Simulation summary

Crystal  Space group  Case  Functional  Remark  Result  expt.
Sr2CuO2ICl  #107  -  r2SCAN+rVV10  -  DOS effective mass m_d* of the conduction band 2.3 m0; conduction-band effective DOS at 300 K 8.8e+19 cm⁻³; energy difference from the first conduction band to the next with the same spin 3.71 eV; hole mass 0.60 m0; m_h* (DOS) 2.3 m0; effective density of states in the valence band at 300 K 8.7e+19 cm⁻³  -
Ti2Si2AsSe  #99  -  r2SCAN  -  V_zz at the Si nucleus -3.64 ×10²¹ V/m²; electric field gradient asymmetry η at the silicon nucleus 0.08; V_zz at the As nucleus 8.42 ×10²¹ V/m²; electric field gradient asymmetry η at the arsenic nucleus 0.00; unsigned quadrupole coupling constant (QCC) of As 63.3 MHz; highest ν_NQR(As) 31.7 MHz  -
Cs4In2S5  P-1  -  r2SCAN+rVV10  -  energy above the ground-state hull 0.0 meV/atom; atomisation energy per atom 3.44 eV atom⁻¹; crystallographic density D_x 4.06 g/cm³  -
C15H10N4O2  #2  -  r2SCAN+rVV10  -  energy separation ΔE to the next valence band 0.15 eV  -
Ba3AuAl4  #59  -  r2SCAN  -  plasma energy ħω_p 2.09 eV; root-mean-square Fermi velocity 3.85 ×10⁵ m/s; figure of merit ρ_0λ 49.9 ×10⁻¹⁶ Ω m²; minimum unscreened plasma frequency 0.73 eV; ω_p,max 3.01 eV; ρλ along the most favorable axis 30.3 ×10⁻¹⁶ Ω m²  -
chalcopyrite GaAlN2  -  at 600 K  r2SCAN  -  a-axis lattice thermal conductivity of a single 100 nm grain 17 W/mK; lattice thermal conductivity along the b axis within a single 100 nm grain 17 W/mK; c-axis lattice thermal conductivity of a single 100 nm grain 18 W/mK  -
ZnCdTe2  #115  -1.5% uniaxial strain along [110]  r2SCAN-L  -  hole effective mass (harmonic mean over directions) 0.235 m0  -
FeOs4Al3  P4/mmm  -  r2SCAN  -  site magnetic moment (max.) 2.82 μB; net magnetization 0.00 T; abs((N_↑ − N_↓)/(N_↑ + N_↓)) at E_F 0.00 %; FM stabilisation energy against the most favourable competing order -109 meV per magnetic atom  -
Ba4TiSb4  #137  point defect Sn(Sb)  r2SCAN+rVV10 with HSE06 band edges  -  charge-state transition level (0/1+) referenced to the VBM 0.17 eV; charge-state transition level (0/1+) under the CBM 0.91 eV; charge-state transition level (1-/0) referenced to the VBM 0.65 eV; charge-state transition level (1-/0) under the CBM 0.44 eV  -
Hf6CoAl2  #189  -  r2SCAN  -  11 component of the elastic stiffness tensor in Voigt notation 214 GPa; 12 component of the elastic stiffness tensor in Voigt notation 87.7 GPa; 13 component of the elastic stiffness tensor in Voigt notation 75.8 GPa; 33 component of the elastic stiffness tensor in Voigt notation 207 GPa; 44 component of the elastic stiffness tensor in Voigt notation 78.3 GPa  -
LaYPt4  #216  -  r2SCAN  -  electron occupation of the 5d subshell per lanthanum atom 2.3; band center ε_5d − E_F of occupied La states -3.28 eV; electron occupation of the 4f subshell per lanthanum atom 0.2; band center ε_4f − E_F of occupied La states -2.49 eV; electron occupation of the 4d subshell per yttrium atom 1.9; band center ε_4d − E_F of occupied Y states -3.18 eV  -
Ba2Mn2O5  #123  -  PBEsol  not the ground state  ΔE_f -2.23 eV atom⁻¹  -
Hf4PtZn  #65  -  WC  doubtful: it includes the strain energy of another functional's geometry  ΔE_f -0.47 eV atom⁻¹  -
CmZrO4  R-3m  -  r2SCAN  -  mean atomic volume 12.0 A^3/atom  -
Ca4MnN4  #62  -  r2SCAN  -  m_e* along a 6.9 m0; m_e* along b 8.8 m0  -
BiMgIO6  #149  at 300 K  r2SCAN  -  phononic part of the thermal conductivity for heat flow along the crystallographic a axis 5.1 W/mK; κ_lat (b axis) 5.1 W/mK; κ_L along c 4.6 W/mK  -
ZnZrF6  R-3  at 300 K  r2SCAN  -  wavenumber below which modes carry 50% of the heat in a polycrystal with 100 nm grains 65 cm⁻¹; wavenumber below which modes carry 90% of the heat in a polycrystal with 100 nm grains 200 cm⁻¹  -
2H-CrS2  #194  -  HSE06  -  high-frequency dielectric constant ε_∞ 19.6; refr. index 4.43; double refraction 2.707; reflectance in the transparent region below the gap 0.399; electronic polarizability volume 10.5 Å³ per formula unit  -
TeO3  #167  -3% biaxial strain in the (0001) plane, other dimensions held  r2SCAN  -  calculated energy gap 2.25 eV  unstrained TeO3 (R-3c): band gap 3.1 eV (reanalysis of a published diffuse reflectance spectrum)
Sn2SiF8  #12  hole transport  HSE06 + SOC  -  Seebeck coefficient (1e+18 cm⁻³ doping, 900 K) 801 μV/K; Seebeck coefficient (1e+19 cm⁻³ doping, 900 K) 603 μV/K; Seebeck coefficient (1e+20 cm⁻³ doping, 900 K) 404 μV/K; Seebeck coefficient (1e+21 cm⁻³ doping, 900 K) 202 μV/K  -
Pt7InGe2Bi2  #139  -  r2SCAN  -  ε″ (interband, 0.5 eV) 113; ε″ (interband, 0.75 eV) 46; ε″ (interband, 1 eV) 34; ε″ (interband, 1.25 eV) 31; ε″ (interband, 1.5 eV) 28; ε″ (interband, 2 eV) 25  -
Hf3Si2(100) on top of BaMg2Bi2(0001)  -  -  r2SCAN+rVV10  this method failed a lab check: work of separation  work of separation W_sep 1.80 J/m2  -
PdAuO2  P63/mmc  -  r2SCAN  -  average Bader volume of Pd 12.6 Å^3; average Bader volume of Au 21.2 Å^3; average Bader volume of O 10.2 Å^3  -
Li4ZnNpO6  #5  -  r2SCAN  -  net magnetization 0.099 T  -
Rb2Cu2PdBr6  #12  -  r2SCAN+rVV10  -  energy separation ΔE to the next valence band 0.03 eV  -
NaLuO2  R-3m  -  HSE06  -  calculated energy gap 5.59 eV  -
TlAc3O6  #36  -  HSE06  -  net magnetization 0.00 μB per atom  -
Sn2O3  C2/m  -  r2SCAN + SOC  -  intrinsic thermopower at 900 K with a scattering rate proportional to the density of states -836 μV/K  -
SrZn2InGa  #44  -  r2SCAN  -  bulk modulus K 56 GPa  -
Sc4PdZn3  #123  -  r2SCAN  -  ΔE_f -0.54 eV atom⁻¹  -
CaGe2VO7  #5  -  r2SCAN+U shifted to the HSE06 gap  -  static refractive index n(0) 1.92; high-frequency dielectric constant ε_∞ 3.70; index of refraction at 589 nm 1.98; optical birefringence (λ → ∞) 0.075; Δn(589 nm) 0.090; Abbe's number 21  -
Ni2Si(001) on top of CuAl(11-2)  -  -  r2SCAN+rVV10  -  work of separation W_sep 3.71 J/m2; shortest interfacial contact distance 2.31 Å; Φ(Ni2Si) − Φ(CuAl) 0.45 eV  -